Na3CmV2O8 (P21/c) was studied in r2SCAN meta-GGA, where its energy above hull equals 13 meV/atom, its cohesive energy equals 5.48 eV/atom, its density equals 4.61 g/cm³, its net moment equals 0.00 μB per formula unit and its formation energy with spin-orbit coupling equals -2.684 eV/atom.
Within r2SCAN meta-GGA, Sr₄Pt₃Zn (Pmm2) is found to have a mean Bader basin volume (Sr) of 20.8 Å³, a mean Bader basin volume (Pt) of 36.0 Å³ and a mean Bader basin volume (Zn) of 28.8 Å³.
V2O2IBr3 (P1) was studied in rVV10, where its calculated band gap equals 0.6 eV.
Na2B2O4(OH)4·6H2O (P-1) was studied in r²SCAN+rVV10 and r²SCAN, where its electron Frohlich coupling equals 6.75, its hole Frohlich coupling equals 16.6 and its mean longitudinal polar phonon equals 54 meV.
Within GGA-PBEsol, GaAl6P7 (R3m) is found to have a calculated smallest direct gap of 2.120 eV.
Within r2SCAN meta-GGA, LaGaSi (P3m1) is found to have a volume of 23 Å³ per atom.
Within GGA-PBEsol, NbMnP (Pnma) is found to have a volume of 13 Å³ per atom.
Within r²SCAN+rVV10, a-Si₀.₄Al₀.₃₈B₀.₂₂O₁.₃N₀.₂₆₆ (remark: a learned potential made the glass) is found to have an electronic dielectric constant of 2.63 and a static dielectric constant of 5.90.
Within r2SCAN meta-GGA, YAuOS (P222₁) is found to have a spontaneous polarisation of 0.0 μC/cm².
VMnCr (Cmmm) (superlattice, 1/1 stacking) was studied in r2SCAN meta-GGA, where its density of states within about 0.4 eV of the Fermi level equals 0.766 states/eV per atom.
Zn7CoSe8 (F-43m) was studied in r2SCAN meta-GGA, where its largest atomic moment equals 2.39 μB, its magnetisation equals 0.00 T and its lead of parallel spins over the best other order equals -23 meV per magnetic atom.
ScAgZnSn (Pmmm) was studied in r2SCAN meta-GGA, where its lowest optical phonon at the zone centre (negative if imaginary) equals 74.15 cm⁻¹.
Ti5Si3 (I4/mcm) was studied in r2SCAN meta-GGA, where its vibrational free energy (50 K) equals 49 meV/atom, its vibrational free energy (100 K) equals 48 meV/atom, its vibrational free energy (200 K) equals 38 meV/atom, its vibrational free energy (298 K) equals 19 meV/atom, its vibrational free energy (600 K) equals -78 meV/atom and its vibrational free energy (1000 K) equals -266 meV/atom.
Within r2SCAN meta-GGA, Cu at infinite dilution in Ta₄AlC₃ MAX phase (remark: it replaces Al) is found to have a heat of solution at saturation of 0.53 eV and a change of volume of -2.1 Å³ per solute atom.
Ba₂Pd₃AuSb₄ (P-4m2) was studied in r²SCAN+rVV10, where its absorption of a small sphere in water (400 to 700 nm) equals 24 μm²/μm³ and its absorption of a small sphere in water (700 to 1350 nm) equals 8.6 μm²/μm³.
Within GGA-PBEsol, LiBa2AgAs2 (P-6m2) is found to have a calculated band gap of 0.4 eV.
Within r²SCAN with HSE06 band edges, S on N's site in Ba3P6O6N8 (P-3) (site 6g at 0.02 0.33 0.4, in equilibrium with the phases into which the crystal would decompose) is found to have a formation energy with Fermi level at valence band top (charge +1) of 0.37 eV, a formation energy with Fermi level at valence band top (charge 0) of 4.10 eV, a formation energy with Fermi level at valence band top (charge -1) of 7.61 eV, a formation energy with Fermi level at valence band top (charge -2) of 11.61 eV and a formation energy with Fermi level at valence band top (charge -3) of 16.41 eV.
Within HSE06 hybrid DFT, lithium hopping between interstitial positions in zircon-type ZrSiO₄ (+1 charge state) (remark: this method missed its lab check) is found to have a migration barrier (along [0 0 1]) of 0.09 eV.
NiNF (P-3m1) was studied in HSE06 hybrid DFT, where its calculated layer band gap equals 1.22 eV.
Within r²SCAN+rVV10, β-Ta₂N(10-10) on top of hexagonal AlN(11-20) is found to have a shortest distance across of 2.06 Å and an interface dipole of 0.14 eV.
Measurements on LaBr3 (P63/m) find a band gap of 5.9 eV. Within HSE06 hybrid DFT, LaBr₃ (Cmcm) is found to have a calculated band gap of 3.8 eV.
Within HSE06+D3, a sheet of NbSeSI2 (P-1) (2 layers) is found to have a cleavage energy of 0.2 J/m².
Nb₅CN₄ (R-3m) was studied in r2SCAN meta-GGA (remark: doubtful), where its density of states within about 0.2 eV of the Fermi level equals 0.442 states/eV per atom.
Within r2SCAN meta-GGA, Na₂VPN₄ (I-4) is found to have a field gradient Vzz (V) of -1.07 ×10²¹ V/m², a field gradient's asymmetry (V) of 0.00, a quadrupole coupling size (V) of 1.34 MHz, a highest NQR line (V) of 0.288 MHz, a field gradient Vzz (P) of 0.012 ×10²¹ V/m² and a field gradient's asymmetry (P) of 0.00.